Simulation summary

orthorhombic Ga4AlAs2Sb3 [Imm2] (biaxially strained by +1% in the (100) plane) was studied in PBEsol, where its atomic volume equals 26.6 Å³ per atom.
tetragonal CsNaCdTe2 [I-4m2] was studied in PBEsol, where its atomic volume equals 35.0 Å³ per atom.
Pd10InHgSe2 [I4/mmm] (+1% biaxial strain in the (001) plane) was studied in PET-MAD-S 1.6 (machine-learned potential), where its atomic volume equals 16.7 Å³ per atom.
monoclinic Rb5EuMo4O16 [P2/m] was studied in r2SCAN, where its atomic volume equals 18.0 Å³ per atom.
Within r2SCAN+rVV10, tetragonal CsBrO4 [I4_1/amd] is found to have an atomic volume of 19.4 Å³ per atom. Experimentally, CsBrO4 (I41/amd) has a volume of 20.42 Å³/atom (diffraction).
Within LAK, orthorhombic LaRh [Cmcm] is found to have an atomic volume of 25.4 Å³ per atom.
MgCu4Al [F-43m] was studied in r2SCAN, where its atomic volume equals 13.3 Å³ per atom.
A-type Pr2O3 was studied in r2SCAN+rVV10, where its atomic volume equals 15.8 Å³ per atom. When Pr2O3 (P321) is measured, the volume is 15.40 Å³/atom (diffraction).
Within r2SCAN, MnNiAs [F-43m] is found to have an atomic volume of 14.7 Å³ per atom.
trigonal TaWSiC3 [P3m1] was studied in optB88-vdW, where its atomic volume equals 12.5 Å³ per atom.
orthorhombic Re5Al [Cmmm] was studied in PBEsol, where its atomic volume equals 14.5 Å³ per atom.
L21 ScAg2In was studied in PET-OMAD-S (machine-learned potential), where its atomic volume equals 18.6 Å³ per atom. Measurements on it find a volume of 18.97 Å³/atom (diffraction).
trigonal Ba3CdNb2O9 [P-3m1] was studied in r2SCAN, where its atomic volume equals 14.6 Å³ per atom.
Within SevenNet-0+D3(BJ) (machine-learned potential), tetragonal Ag2InAsTe4 [I-4] is found to have an atomic volume of 32.5 Å³ per atom.
Within GFN1-xTB (tight binding), PbSi4C5 [P3m1] is found to have an atomic volume of 12.3 Å³ per atom.
Within r2SCAN, tetragonal La2PtGe2 [I4_1md] (without spin polarization) is found to have an atomic volume of 24.7 Å³ per atom.
tetragonal Ti3AuIn2 [P4/mmm] was studied in r2SCAN, where its atomic volume equals 18.2 Å³ per atom.
rhombohedral YGaCO [R-3m] was studied in MACE-MPA-0 (machine-learned potential), where its atomic volume equals 13.7 Å³ per atom.
orthorhombic BaLaGe [Cmcm] was studied in r2SCAN, where its atomic volume equals 37.0 Å³ per atom.
orthorhombic In2Ga2AsBi3 [Pmm2] was studied in N12, where its atomic volume equals 32.8 Å³ per atom.
Within r2SCAN, tetragonal BiCu2F8 [I422] is found to have an atomic volume of 13.8 Å³ per atom.
monoclinic CsRbLi2ZrSe4 [P2] was studied in PBEsol, where its atomic volume equals 30.0 Å³ per atom.
YScZn3 [C2/m] was studied in r2SCAN, where its atomic volume equals 19.6 Å³ per atom.
hexagonal Sc3Ni7B2 [P6_3/mmc] was studied in r2SCAN, where its atomic volume equals 11.9 Å³ per atom.